Computed values

Formula  Space group  Case  Theory  Remark  Result  lab value
Al1 Ir1 Rh1 Ti1  P4mm, tetragonal  keeping the TiRhCoAl lattice  r2SCAN meta-GGA  -  resistivity times mean free path, ρλ (in the basal plane) 7.616 10⁻¹⁶ Ω m²; resistivity times mean free path, ρλ (along c) 30.65 10⁻¹⁶ Ω m²  -
cubic BN  -  ε_[110] = -2.4%, uniaxial  HSE03  -  computed smallest direct gap 9.920 eV  BN (hexagonal layered, P63/mmc): smallest direct gap 6.36 eV (film, 300 K, photocurrent excitation spectroscopy)
Cd1 Mn2 Te4  Fd-3m, cubic  -  r2SCAN meta-GGA  -  density 5.90 g/cm³; energy above competing phases 47 meV/atom; cohesive energy 2.83 eV/atom; states at Fermi level 0.42 per eV per atom  -
CsVF3  P63/mmc  -  GGA-PBE  -  computed least direct gap 1.59 eV  -
In1 Mg2  Pnma, orthorhombic  -  GGA-PBEsol  -  volume 22.3 Å³ per atom  -
Eu1 Mg2 Si2  P4/mmm, tetragonal  -  r2SCAN meta-GGA  -  shear modulus 47 GPa; Young's modulus 111 GPa  -
ordered Hf0.5Zr0.5N  I4_1/amd, tetragonal  -  GGA-PBEsol  -  volume 11.6 Å³ per atom  -
Mg2IrH3  P4/mmm  -  r2SCAN meta-GGA  -  magnetic moment 0.00 μB per atom  -
Dy1 Pd1 Sn1  Pnma, orthorhombic  -  r2SCAN meta-GGA  4f moments left out  magnetic moment 0.00 μB per atom  -
K2HgO2  I4/mmm  -  r²SCAN+rVV10  -  formation energy -1.23 eV per atom  -
body-centered cubic Ba  -  at 3 GPa  PBEsol+SOC  -  computed band gap 0.00 eV  Ba (bcc, Im-3m) at ambient pressure: band gap 0 eV (a metal, no gap)
Ag1 As4 Cu1 K1  F222, orthorhombic  -  r2SCAN meta-GGA  -  formation energy -0.17 eV per atom  -
Ca1 Lu2 O4  Pnma, orthorhombic  -  r2SCAN meta-GGA  -  static dielectric constant 29.6  -
Cl1 N1 Zn2  I-42d, tetragonal  -  r²SCAN+D4  -  formation energy -0.67 eV per atom  -
Ga2 Pt2 Sr1  P4/nmm, tetragonal  wavelength: 633, thickness: 10  r2SCAN meta-GGA  -  mean absorption of a small sphere in water from 400 to 700 nm 27.7 μm² per μm³; mean absorption of a small sphere in water from 700 to 1350 nm 4.9 μm² per μm³; mean ε2 of the transitions between bands from 800 to 2500 nm 44.5  -
MoAsF  R3m  +1.5% uniaxial strain along [1-100]  PBE+D3(BJ)  doubtful  hole mass (harmonic mean over directions) 1.685 m_e  -
ZrAl3-type Pd3In  -  -  PBEsol with the coupling to phonons  -  Sommerfeld coefficient γ 1.72 mJ/(mol K²)  -
As2 Mn3  P-4m2, tetragonal  double counting: fixed, kelvin: 600  PBEsol+DMFT at 600 K with a fixed double counting, paramagnetic  -  paramagnet's gap by DMFT 0.0 eV; paramagnet's largest lasting local moment along one axis by DMFT 3.6 μB; largest instantaneous local moment along one axis by DMFT 3.76 μB  -
La2 O12 S3  C222, orthorhombic  -  PET-MAD  -  rise of pressure for each kelvin at fixed volume and 300 K by a learned potential 0.33 MPa/K  -
α-Sc  -  ε_[0001] = -4.5%, uniaxial  GGA-PBEsol  -  resistivity times mean free path, ρλ (in the basal plane) 13.48 10⁻¹⁶ Ω m²; resistivity times mean free path, ρλ (along c) 4.868 10⁻¹⁶ Ω m²; energy relative to the unstrained cell 14.97 meV/atom; uniaxial stress, positive in tension -4.585 GPa  -
Cu2 Li3 S3  R-3m, rhombohedral  -  r²SCAN, from the optical spectrum  -  plasma energy of the free electrons 2.60 eV  -
F2 Mn1 O1  C2/c, monoclinic  -  r²SCAN+U  -  density 4.06 g/cm³; states at Fermi level 0.204 per eV per atom  -
GdTa2BeB5  P63/mmc  -  GGA-PBEsol  -  rise of pressure for each kelvin at fixed volume and 300 K by PBEsol 3.82 MPa/K  -
Fe3Sb  Pm-3m  -  r2SCAN meta-GGA  -  lead of parallel spins with both orders on one structure 157.0 meV per magnetic atom; change of the lead of parallel spins for each 1% more volume -0.17 meV per magnetic atom; excess volume of parallel spins over the opposed order -0.11 %; size of the moments with parallel spins over that in the opposed order 1.01  -
K1 O2 Sc1  R-3m, rhombohedral  -  r²SCAN+rVV10  -  density 3.57 g/cm³; cohesive energy 5.80 eV/atom  density 3.46 g/cm³ (α-NaFeO2 type, powder)
I1 K1  Fm-3m, cubic  -  GGA-PBE  -  volume 46.4 Å³ per atom  volume 43.78 Å³/atom (diffraction)
Ba3 Lu2 Mo1 O9  P-3m1, trigonal  -  r2SCAN meta-GGA  -  magnetic moment 0.00 μB per atom  -
ScIn3O6  R3  -  a calculation of effective masses (r²SCAN on HSE06's structure, without spin-orbit coupling)  -  mean hole mass 3.17 mₑ; density-of-states mass of the electrons 0.30 mₑ; electron mass in the lightest direction 0.29 mₑ; electron mass in the heaviest direction 0.32 mₑ; electrons' distance to the next band at their edge 2.86 eV; density-of-states mass of the holes 13.73 mₑ  -
Te2 V1  -  sheet, 180°-twisted bilayer, Te-on-V stacking  WC  doubtful  density of states within about 0.2 eV of the Fermi level 0.287 states/eV per atom; spin polarisation near the Fermi level -21.80 %  -
Ba2SbO4  C2/m  gap: HSE06, wavelength: 589, thickness: 500  r²SCAN with independent particles and HSE06's gap, where absorption reaches 1 per μm  by direct transitions alone, 0.74 eV above the indirect gap  photon energy at which absorption reaches 1 per μm 2.33 eV  -
Au1 Ba1  Fm-3m, cubic  -  anisotropic Eliashberg theory in PBEsol  -  superconducting temperature by anisotropic Eliashberg theory 0.0 K  -
Au2 Pb5 Tb1  P4/mmm, tetragonal  -  r2SCAN meta-GGA  -  density 12.07 g/cm³; energy above competing phases 36 meV/atom; states at Fermi level 0.40 per eV per atom  -